DFT results

LiNiCoF6 in P42nm
functional: HSE06 hybrid DFT
sizes of the largest moments within atomic spheres (Co): 3.20 μB
sizes of the largest moments within atomic spheres (Ni): 1.74 μB
sizes of the largest moments within atomic spheres (F): 0.12 μB

V4Cu2CaBa4F28 in C2, #5
functional: HSE06 hybrid DFT
sizes of the largest moments within atomic spheres (V): 1.51 μB
sizes of the largest moments within atomic spheres (Cu): 0.80 μB

C6HN2OS4 in Fdd2, #43
functional: HSE06 hybrid DFT
sizes of the largest moments within atomic spheres (N): 0.13 μB

NiTeO3 in Pnma, #62
functional: HSE06 hybrid DFT
sizes of the largest moments within atomic spheres (Ni): 1.72 μB
lab value: ordered moment = 1.88 μB (for Ni, along b, 2.5 K, neutron powder diffraction)

MnP2O7 in P2_1, #4
functional: HSE06 hybrid DFT
sizes of the largest moments within atomic spheres (Mn): 2.59 μB

NiZnGe2O6 in P2_1/c, #14
functional: HSE06 hybrid DFT
sizes of the largest moments within atomic spheres (Ni): 1.73 μB

SrFeF6 in P-1
functional: HSE06 hybrid DFT
sizes of the largest moments within atomic spheres (Fe): 3.26 μB
sizes of the largest moments within atomic spheres (F): 0.12 μB

VMn2Sr3O9 in P2/c, #13
functional: HSE06 hybrid DFT
sizes of the largest moments within atomic spheres (Mn): 3.00 μB

C7H13FeNO9 in P-1, #2
functional: HSE06 hybrid DFT
sizes of the largest moments within atomic spheres (Fe): 3.52 μB

Na2NiNpO6 in I4/mmm
functional: HSE06 hybrid DFT
sizes of the largest moments within atomic spheres (Ni): 0.92 μB
sizes of the largest moments within atomic spheres (Np): 0.12 μB

PdNiBi2O6 in P2_1/c, #14
functional: HSE06 hybrid DFT
sizes of the largest moments within atomic spheres (Ni): 1.68 μB

Cd2AgBaF8 in P-1, #2
functional: HSE06 hybrid DFT
sizes of the largest moments within atomic spheres (Ag): 0.61 μB